{"formula": "Sc3VNi12", "sg": "P4/mmm", "xc": "DFT (r2SCAN)", "heat of formation [eV/atom]": -0.34}
{"formula": "SrPdIrO6", "sg": "P-31c", "case": "temp. 300 K", "xc": "DFT (r2SCAN)", "median speed of heat-carrying phonons along the lowest-κ direction [km s⁻¹]": 1.6, "κ-weighted median phonon lifetime for transport along the least conductive direction [ps]": 14}
{"formula": "LaY2Cu4Ge4", "sg": "Immm", "xc": "DFT (r2SCAN)", "ρλ product along the least favorable axis [×10⁻¹⁶ Ω m²]": 42.2}
{"formula": "Mg2PtH", "sg": "I4/mcm", "case": "(211) surface", "xc": "DFT (r2SCAN)", "surface energy γ [J/m²]": 1.12}
{"formula": "tetragonal SnTiO3", "xc": "mBJ", "median energy of optical transitions [eV]": 6.619}
{"formula": "IrSb3", "sg": "Im-3", "xc": "DFT-PBEsol", "calculated band gap E_g [eV]": 0.17}
{"formula": "Zr2Ir3Ge", "sg": "R-3m", "xc": "DFT (r2SCAN)", "zirconium 4d occupation number per atom": 3.0, "mean energy of the filled zirconium 4d states measured from the Fermi level [eV]": -2.76, "iridium 5d occupation number per atom": 8.0, "mean energy of the filled iridium 5d states measured from the Fermi level [eV]": -3.40, "germanium 4s occupation number per atom": 1.3, "mean energy of the filled germanium 4s states measured from the Fermi level [eV]": -10.27}
{"formula": "Tl2UCl6", "sg": "C2/m", "xc": "hybrid DFT (HSE06)", "max abs(m) in U atomic spheres [μ_B]": 1.86}
{"formula": "ScZr2N3", "sg": "P-3m1", "case": "on the lattice of YZr2N3", "xc": "DFT-PBEsol", "remark": "without LO-TO splitting", "highest phonon wavenumber at q = 0 (without LO–TO splitting) [cm⁻¹]": 475}
{"formula": "BaTh2ZnP4", "sg": "Cmcm", "xc": "r²SCAN+rVV10", "unsigned quadrupole coupling constant (QCC) of Th [MHz]": 458, "highest ν_NQR(Th) [MHz]": 133, "electric field gradient V_zz at Zn [×10²¹ V/m²]": 1.47, "zinc electric field gradient (EFG) asymmetry parameter": 0.88, "unsigned quadrupole coupling constant (QCC) of Zn [MHz]": 4.33, "highest ν_NQR(Zn) [MHz]": 1.17}
{"formula": "C2H8FN4O4P", "sg": "Cc", "case": "ε_[001] = -0.5%, uniaxial", "xc": "HSE06+D3", "V/N [Å³ per atom]": 9.2, "measured": "unstrained C2H8FN4O4P (Cc): volume = 9.40 Å³/atom (120 K, diffraction)"}
{"formula": "Rb2KHg2F7", "sg": "I4/mmm", "xc": "DFT (r2SCAN)", "mean Rb Bader volume [Å³]": 27.1, "mean K Bader volume [Å³]": 22.1, "mean Hg Bader volume [Å³]": 17.3, "mean F Bader volume [Å³]": 16.9}
{"formula": "Na2SrSnS4", "sg": "I-42m", "xc": "DFT-PBEsol", "static dielectric constant ε_0": 14.7}
{"formula": "CeVAsO", "sg": "P4/nmm", "xc": "DFT (r2SCAN)", "mean Ce Bader volume [Å³]": 17.7, "mean V Bader volume [Å³]": 12.9, "mean As Bader volume [Å³]": 26.0, "mean O Bader volume [Å³]": 11.9}
{"formula": "CuNbO3F", "sg": "P-1", "xc": "DFT (r2SCAN)", "B_0 [GPa]": 108}
{"formula": "Cs3AuIBr", "sg": "P2_1/m", "xc": "r²SCAN+rVV10", "Au–Au nearest-neighbor distance [angstrom]": 2.81, "closest Cs–Au contact distance [angstrom]": 3.42, "closest Cs–Br contact distance [angstrom]": 3.52, "closest Cs–I contact distance [angstrom]": 3.77}
{"formula": "Cr5Mn", "sg": "Cmmm", "xc": "DFT (r2SCAN)", "volume dependence of the magnetic moment, ∂ln m/∂ln V": 1.57, "bulk modulus of elasticity [GPa]": 74.9}
{"formula": "Ga2Te3", "sg": "I4_1md", "case": "hole carriers", "xc": "r²SCAN + spin-orbit coupling", "remark": "The undoped crystal's own electrons and holes change the coefficient by 10 μV/K or more up to 10¹⁸ per cm³ at 900 K, and the second set's often at heavier doping and lower temperature too. Those values hang on the gap, and on giving electrons and holes the same relaxation time. r2SCAN usually makes a gap too narrow. HSE06 gives these bands a gap of 1.41 eV", "peak thermoelectric power factor per relaxation time at 300 K [×10¹⁰ W/(m K² s)]": 4.3, "peak thermoelectric power factor per relaxation time at 600 K [×10¹⁰ W/(m K² s)]": 14, "peak thermoelectric power factor per relaxation time at 900 K [×10¹⁰ W/(m K² s)]": 25}
{"formula": "ScZrRuRh", "sg": "F-43m", "xc": "DFT (r2SCAN)", "V/N [Å³ per atom]": 16.9}
{"formula": "ZnIn2GeN4", "sg": "I-4", "case": "temperature: 300, grain: 20", "xc": "Boltzmann equation in r²SCAN+rVV10", "isotropic average of the lattice thermal conductivity tensor at 300 K (Boltzmann transport, r2SCAN meta-GGA) [W/m·K]": 41.04, "smallest principal value of the lattice thermal conductivity tensor at 300 K from the Boltzmann transport equation with r²SCAN [W/m·K]": 38.53, "κ_L,max/κ_L,min at 300 K (r2SCAN, BTE)": 1.10, "r2SCAN BTE mode-averaged phonon linewidth normalized by frequency at 300 K [%]": 0.37, "wave-like tunneling fraction of the lattice thermal conductivity at 300 K from the Boltzmann transport equation with r2SCAN [%]": 0.18, "average κ_lat (r2SCAN+vdW, 300 K, grain size 20 nm) [W/m·K]": 6}
{"formula": "NiBi3", "sg": "Pnma", "xc": "r²SCAN+rVV10", "imaginary part of the interband dielectric function at 0.5 eV": 93, "imaginary part of the interband dielectric function at 0.75 eV": 62, "imaginary part of the interband dielectric function at 1 eV": 50, "imaginary part of the interband dielectric function at 1.25 eV": 34, "imaginary part of the interband dielectric function at 1.5 eV": 28, "imaginary part of the interband dielectric function at 2 eV": 25}
{"formula": "Ba3ZnO4", "sg": "Pnma", "xc": "r²SCAN+rVV10", "net spin moment [Bohr magnetons per atom]": 0.00}
{"formula": "VTa2Mo", "sg": "P4/mmm", "xc": "hybrid DFT (HSE06)", "calculated band gap E_g [eV]": 0.00}
{"formula": "CoC8O4F4·4H2O", "sg": "P-1", "case": "(1-10) facet, top layer H, then OH, half a layer of O, H and F", "xc": "r²SCAN+U+rVV10", "surface energy γ [J/m²]": 0.25}